{"compound": "Na3SbS4", "space_group": "I-43m", "system": "electrons", "method": "HSE06 + spin-orbit coupling", "S (300 K, doping 1e+18 cm⁻³) [μV K⁻¹]": -463, "S (300 K, doping 1e+19 cm⁻³) [μV K⁻¹]": -275, "S (300 K, doping 1e+20 cm⁻³) [μV K⁻¹]": -122, "S (300 K, doping 1e+21 cm⁻³) [μV K⁻¹]": -64}
{"compound": "Sr3SnO(100)/Mo3Te4(10-11) interface", "method": "r2SCAN+rVV10", "work of separation (WoS) [J/m²]": 1.75, "shortest interatomic distance across the interface [Å]": 3.11, "work function of Sr3SnO minus that of Mo3Te4 [eV]": -2.09}
{"compound": "AuLa6N", "space_group": "R-3, #148", "method": "DFT (r2SCAN)", "Vzz at the La nucleus [×10²¹ V/m²]": -18.9, "asymmetry parameter η of the La EFG tensor": 0.21, "La NQCC (absolute value) [MHz]": 94.0, "max. NQR freq. (La) [MHz]": 20.1, "asymmetry parameter η of the N EFG tensor": 0.00}
{"compound": "BiSbSeTe2", "space_group": "Cm", "system": "sheet, 1 layer", "method": "PET-OMat-S+D3(BJ) (machine-learned potential)", "cleavage energy Ecl [J/m²]": 0.38}
{"compound": "Se0.55Ge0.45 glass", "method": "r2SCAN+rVV10", "remark": "a learned potential made the glass", "mass density (ρ) [g/cm³]": 4.62}
{"compound": "PtAgF6", "space_group": "C2/c, #15", "method": "DFT (r2SCAN)", "V/N [Å³ per atom]": 13.5}
{"compound": "MnSr3Br8", "space_group": "C222, #21", "method": "r2SCAN+U+rVV10", "magnetic moment per atom [Bohr magnetons per atom]": 0.42}
{"compound": "NiCo3Fe4B4", "space_group": "Amm2, #38", "method": "DFT-PBEsol", "V/N [Å³ per atom]": 8.5}
{"compound": "Pb3Ca2O8", "space_group": "R-3m, #166", "method": "DFT (r2SCAN)", "magnetic moment per atom [Bohr magnetons per atom]": 0.00}
{"compound": "Na2InIrS4", "space_group": "P4122", "method": "DFT (r2SCAN)", "bulk modulus [GPa]": 68}
{"compound": "MgTiN2", "space_group": "R-3m", "system": "Ti vacancy", "method": "r2SCAN with HSE06 band edges", "remark": "By its imaginary polar vibration the perfect crystal would distort at 0 K, and these numbers are for the undistorted form", "ZPL (h⁺ capture at q = +1) [eV]": 0.92, "reorganization energy for hole capture by the q = +1 defect [eV]": 0.63, "average phonon energy for hole capture in charge state +1 [meV]": 79, "lower bound on the Huang–Rhys factor S for hole capture in charge state +1": 8.0, "classical barrier for nonradiative hole capture in charge state +1 [eV]": 0.03}
{"compound": "LiSi2BO6", "space_group": "Ibam, #72", "method": "DFT (r2SCAN)", "Vzz at the B nucleus [×10²¹ V/m²]": 0.132, "asymmetry parameter η of the B EFG tensor": 0.95, "B NQCC (absolute value) [MHz]": 0.130, "max. NQR freq. (B) [MHz]": 0.074}
{"compound": "GaAg", "space_group": "Pm-3m, #221", "method": "r2SCAN+SOC", "calculated band gap [eV]": 0.00}
{"compound": "Ti2PtNi2", "space_group": "P4/mbm", "method": "PET-OMat-S (machine-learned potential)", "V/N [Å³ per atom]": 13.7}
{"compound": "Mn5Si3-type Zr5Si3", "system": "As as a dilute alloying solute", "method": "DFT (r2SCAN)", "remark": "it replaces Si; with a chemical potential of -1.84 eV for the replaced atom", "solution enthalpy referenced to the pure solute element [eV]": -2.61}
{"compound": "C2H6ClNO4S2", "space_group": "P2_1/c, #14", "method": "r2SCAN+rVV10", "V/N [Å³ per atom]": 11.1, "measured": "volume 11.69 Å³/atom (173 K, diffraction)"}